First-principles data

crystal & space group & system & functional & result & expt. \\
\hline
La$_{2}$Ir$_{9}$Pb$_{2}$B$_{4}$ & P6/mmm & - & r2SCAN meta-GGA & calculated E$_{g}$ 0.00 eV & - \\
AlB2-type niobium diboride & P6/mmm & - & r2SCAN meta-GGA & ρ 6.87 g/cm^3; crystal binding energy relative to isolated atoms 7.03 eV atom⁻¹; D(E$_{F}$) 0.33 per eV per atom & density = 7000 kg/m³ (hexagonal), cohesive energy = 7.05 eV per atom (hexagonal, atomization energy from thermochemical data at 298 K) \\
CsMo4S8 & P-1 & - & r2SCAN+rVV10 & plasma frequency anisotropy ω$_{p}$,max/ω$_{p}$,mid 5.1 & - \\
D022 HfAl3 & I4/mmm & - & r2SCAN+rVV10 & net transport spin polarization along the majority-spin direction 0.0 %; √⟨v_F²⟩ 7.57 10⁵ m/s; lowest intraband plasma frequency over all polarization directions 4.77 eV; resistivity scaling figure of merit ρ$_{0}$ × λ 15.1 10⁻¹⁶ Ω m²; product of bulk resistivity and mean free path along the most favourable axis 14.8 10⁻¹⁶ Ω m²; ρλ along the worst axis 15.9 10⁻¹⁶ Ω m² & - \\
zinc-blende beryllium sulfide & - & - & GW (G₀W₀@PBE) & calculated E$_{g}$ 4.39 eV & band gap = 5.5 eV \\
rock-salt tantalum carbide & - & -0.8% biaxial strain in the (001) plane & DFT (PBEsol) & min. optical phonon freq. at Γ (imag. as negative) 547.6 cm⁻¹; phonon-induced electrical resistivity parallel to the basal plane at room temperature 13.37 micro-ohm cm; phonon-limited resistivity along the c axis at room temperature 15.68 micro-ohm cm; e-ph coupling constant 0.736; electron MFP at room temperature 5.037 nm & unstrained TaC (Fm-3m): electron–phonon coupling constant = 0.62; unstrained TaC (NaCl type, Fm-3m): resistivity = 30 μΩ cm; unstrained TaC (fcc, Fm-3m): resistivity = 30 μΩ cm (293 K) \\
TlCuCoWO$_{6}$ & P-1 & - & r2SCAN+U & ρ 7.26 g/cm^3 & - \\
NaAg$_{2}$TaS$_{4}$ & P-42m & - & HSE06 hybrid DFT & calculated minimum vertical gap between the valence and conduction bands 3.03 eV & - \\
N3S4Br & Cmcm & - & r2SCAN+D4 & calculated minimum vertical gap between the valence and conduction bands 1.47 eV & - \\
3C-gallium phosphide & - & at 0.5 GPa & PBEsol on HSE06 bands + spin-orbit coupling & electron mobility averaged over all directions at room temperature 281.0 cm2/V·s; 300 K hole mobility μ$_{p}$, avg. over crystal directions 244.1 cm2/V·s & GaP (sphalerite, F-43m) at ambient pressure: hole mobility = 150 cm²/(V s) (293 K); GaP (zincblende, F-43m) at ambient pressure: electron mobility = 200 cm²/(V s) (300 K) \\
CuBS$_{2}$ & Pmc2$_{1}$ & - & HSE06 hybrid DFT & calculated minimum vertical gap between the valence and conduction bands 2.46 eV & CuBS2 (I-42d): band gap = 3.61 eV (powder, UV-Vis diffuse reflectance) \\
delafossite silver indium oxide & R-3m & - & DFT-LDA & calculated lowest direct band-gap energy E$_{dir}$ 1.004 eV & smallest direct gap = 3.0 eV (3-layer polytype, powder, diffuse reflectance) \\